B1 calcium telluride was studied in r²SCAN+rVV10, where its phonon free energy at 50 K equals 23 meV atom⁻¹, its phonon free energy at 100 K equals 17 meV atom⁻¹, its phonon free energy at 200 K equals -7 meV atom⁻¹, its phonon free energy at 298 K equals -44 meV atom⁻¹, its phonon free energy at 600 K equals -198 meV atom⁻¹ and its phonon free energy at 1000 K equals -463 meV atom⁻¹.
Within LDA, AgAlSeS (space group I212121) is found to have an atomic volume of 21.7 A^3/atom.
Within r²SCAN, orthorhombic Ba₆Si₂Bi (space group Immm) is found to have a saturation magnetization of 0.024 T and a P(E_F) of -52 %.
triclinic C₄H₆N₄O₃S₂ (space group P1̄) was studied in r²SCAN+D3(BJ)-ATM, where its atomic volume equals 10.6 A^3/atom. Experiment gives it a volume of 10.81 Å³/atom (100 K, diffraction).
the orthorhombic Bi₃GaO₆(110) surface (space group Cmc2₁) was studied in band alignment in G0W0 (on r²SCAN's bands) (remark: the crystal distorts in a learned potential), where its G0W0 ionization potential of the most stable surface equals 6.46 eV and its surface electron affinity χ at the G_0W_0 level equals 2.64 eV.
the orthorhombic Ba₂InBi₃(100) surface (space group Pnma) was studied in r²SCAN, where its work function Φ equals 3.32 eV.
amorphous Sb18Ge17Te65 was studied in r²SCAN+rVV10 (remark: a learned potential made the glass), where its mass per unit volume equals 5.691 g/cm3, its Young's modulus of elasticity equals 22.122 GPa, its ⟨CN⟩ equals 2.683, its average bond length equals 2.806 Å and its energy of formation from the elements equals 0.036 eV atom⁻¹.
Rb4I3Cl (space group Cmmm) was studied in r²SCAN+rVV10, where its electric field gradient V_zz at Cl equals 0.53 ×10²¹ V/m², its quadrupole asymmetry parameter for chlorine equals 0.79, its Cl NQCC (absolute value) equals 1.04 MHz and its frequency of the uppermost Cl NQR line equals 0.573 MHz.